DFT results

hybrid DFT (HSE06) predicts that BiTeCl [Pmmn, orthorhombic] has a calculated E$_{gap}$ of 0.97 eV. When BiTeCl (polar hexagonal layered, P63mc) is measured, the band gap is 0.7 eV (optical spectroscopy). HSE06+D3 predicts that cubic perovskite KCaH$_{3}$ has a calculated E$_{gap}$ of 4.48 eV. hybrid DFT (HSE06) predicts that MgSe [P42/mnm] has a calculated E$_{gap}$ of 3.66 eV. Experiment gives MgSe (zincblende, F-43m) a band gap of 4.0 eV. hybrid DFT (HSE06) gives RbTa(BO$_{3}$)$_{2}$ [R-3, rhombohedral] a calculated E$_{gap}$ of 4.60 eV. hybrid DFT (HSE06) gives BN [P-6m2, hexagonal] a calculated E$_{gap}$ of 5.70 eV. In the lab, it shows an optical gap of 6.04 eV (deep-UV cryogenic micro-photoluminescence of the exciton). hybrid DFT (HSE06) predicts that Sc$_{2}$Hf$_{2}$O$_{7}$ [Amm2, orthorhombic] has a calculated E$_{gap}$ of 5.02 eV. DD-RSH-CAM with spin-orbit coupling predicts that PbBr2 [Fm-3m] has a calculated E$_{gap}$ of 3.53 eV. In experiments on PbBr2 (Pnma), the band gap is 4.1 eV (8 K, two-photon excitation spectroscopy). GW (G₀W₀@r2SCAN) predicts that Li$_{2}$BeH$_{4}$ [Pc, monoclinic] (start: r²SCAN) has a calculated E$_{gap}$ of 7.30 eV. DFT (PBEsol) predicts that SrGa8 [I4/mmm] has a calculated E$_{gap}$ of 0.00 eV. hybrid DFT (HSE06) predicts that Pd3P2Se6S2 [P-3m1] has a calculated E$_{gap}$ of 2.13 eV. DFT (PBE) gives MgGa [I4$_{1}$/a, tetragonal] a calculated E$_{gap}$ of 0.00 eV. hybrid DFT (HSE06) gives LiAgTe [F-43m, cubic] a calculated E$_{gap}$ of 1.64 eV. hybrid DFT (HSE06) predicts that CH$_{3}$NH$_{3}$SnI$_{3}$ [R3m, rhombohedral] has a calculated E$_{gap}$ of 1.13 eV. PBE0@PBE gives AlGaF$_{6}$ [R-3, rhombohedral] a calculated E$_{gap}$ of 8.88 eV. DFT (r2SCAN) gives CaOs2B2 [Fddd] a calculated E$_{gap}$ of 0.00 eV. hybrid DFT (HSE06) gives zinc-blende CdTe [F-43m] (-1.5% biaxial strain in the (110) plane) a calculated E$_{gap}$ of 1.31 eV. As measured, unstrained CdTe (F-43m) has a band gap of 1.5 eV (bulk). hybrid DFT (HSE06) predicts that LuBiO$_{2}$Te [Cmcm, orthorhombic] has a calculated E$_{gap}$ of 0.81 eV. GW (G₀W₀@PBE) gives Ge$_{2}$SSe [P2$_{1}$/m, monoclinic] ([010] axis strained uniaxially by +0.75%) a calculated E$_{gap}$ of 1.22 eV. Measurements on unstrained Ge2SSe (alloy, Pnma) find a band gap of 1.28 eV (optical absorption). hybrid DFT (HSE06) gives Cs$_{2}$B$_{12}$Br$_{12}$ [R-3, rhombohedral] a calculated E$_{gap}$ of 3.90 eV. DFT (PBEsol) predicts that Al$_{2}$Pt [I4/mmm, tetragonal] has a calculated E$_{gap}$ of 0.00 eV. Measurements on Al2Pt (Fm-3m) find a band gap of 0 eV (a metal, no gap). r2SCAN+D4 gives 9R Li [R-3m, rhombohedral] (+3.38% [11-20]/[0001] shear strain) a calculated E$_{gap}$ of 0.00 eV. Experiment gives unstrained Li (R-3m) a band gap of 0 eV (a metal, no gap). DFT (r2SCAN) predicts that TiNb$_{3}$ [P4/mmm, tetragonal] (constrained to the TiW$_{3}$ lattice) has a calculated E$_{gap}$ of 0.00 eV. DFT (PBEsol) predicts that TaVN$_{2}$ [P-6m2, hexagonal] (constrained to the TaNbN$_{2}$ lattice) has a calculated E$_{gap}$ of 0.00 eV. hybrid DFT (HSE06) predicts that BiInTe2 [R-3m] has a calculated E$_{gap}$ of 0.00 eV. PBE0 predicts that CsNb$_{2}$HO$_{5}$ [Pna2$_{1}$, orthorhombic] has a calculated E$_{gap}$ of 4.34 eV. hybrid DFT (HSE06) predicts that CrTiO$_{5}$ [Cmc2$_{1}$, orthorhombic] has a calculated E$_{gap}$ of 3.07 eV. hybrid DFT (HSE06) predicts that Sc2CF2 [P-3m1] has a calculated E$_{gap}$ of 1.85 eV. r2SCAN+rVV10 gives Li3TcO5 [P-1] a calculated E$_{gap}$ of 1.84 eV. hybrid DFT (HSE06) predicts that YSc$_{2}$N$_{3}$ [I4/mmm, tetragonal] has a calculated E$_{gap}$ of 0.94 eV. HSE06@PBE gives the (010) double perovskite LiLa$_{2}$TaO$_{6}$ surface (11.5-Å-thick slab) a calculated E$_{gap}$ of 5.16 eV. rSCAN gives AlBNP [P3m1] (+1% uniaxial strain along [11-20], other dimensions held) a calculated E$_{gap}$ of 1.59 eV. MS2 gives HfAu$_{2}$Al [Fm-3m, cubic] a calculated E$_{gap}$ of 0.00 eV.